Compound, Space group, Case, Theory, Remark, Atomic volume [A^3/atom], expt.
Al2B2P3Sb, R3m, -, PBEsol, -, 17.6, -
C30H36Br2N2O4, P-1, -, r2SCAN+D4, -, 9.3, "volume = 9.52 Å³/atom (153 K, diffraction)"
Ge2O7SrZr, C2, -, PBEsol, -, 13.9, -
Cu2HfSTe2, C2/m, -, r²SCAN, -, 23.2, -
Ga2La2N2PdPt, P21/m, (2+2) SL, PET-OMat-S (machine-learned potential), -, 17.9, -
Ag2AsBiS4, Imma, -, r²SCAN, -, 20.7, -
InGaV2O6, P-6m2, -, r2SCAN+U, -, 11.4, -
FeGa2Si, P63/mmc, -2.4% biaxial strain in the (0001) plane, PBEsol, -, 13.0, -
Ag3Pd6Ta, P21/m, -, r²SCAN, -, 15.9, -
Mg5ZnS4Te2, P3m1, -, PBEsol, -, 25.2, -
Co2FeTa2V, C2/m, -, PBEsol, -, 12.8, -
BeCa2H2MgSb2, P3m1, (2+2) SL, PBEsol, -, 19.1, -
ordered LiGaSe1.5Te0.5, C2, -, PET-MAD-S 1.6+D3(BJ) (machine-learned potential), -, 24.3, -
AgCo4Ni, P-6m2, -, MACE-MPA-0 (machine-learned potential), -, 12.2, -
ScIn2AlN4, Cmmm, at 3 GPa, MACE-MPA-0 (machine-learned potential), -, 11.3, -
LaO6RuSr2, P-1, -, MS-B86bl, not the ground state, 15.1, -
S3SnTl4, Pna21, -, r2SCAN+rVV10, -, 27.5, S3SnTl4 (P4/ncc): volume = 27.26 Å³/atom (diffraction)
Y2CuAl, P4/mmm, -, r²SCAN, -, 22.2, -
CrSbF6, R-3, -, r²SCAN, doubtful: two programs disagree under PBEsol, 14.4, -
Cd4SeTe5Zn2, P3m1, -, revPBE0, -, 32.6, -
AgBiSb2Te4, I4/mmm, -, PBEsol, -, 29.3, -
Mn2FeO3, C2/m, -, r2SCAN+U, -, 10.7, -
ordered In0.5Al1.5NSb, Cm, -, PBEsol, -, 19.9, -
MgNiZn5, P4/mmm, -, PBEsol, -, 15.0, -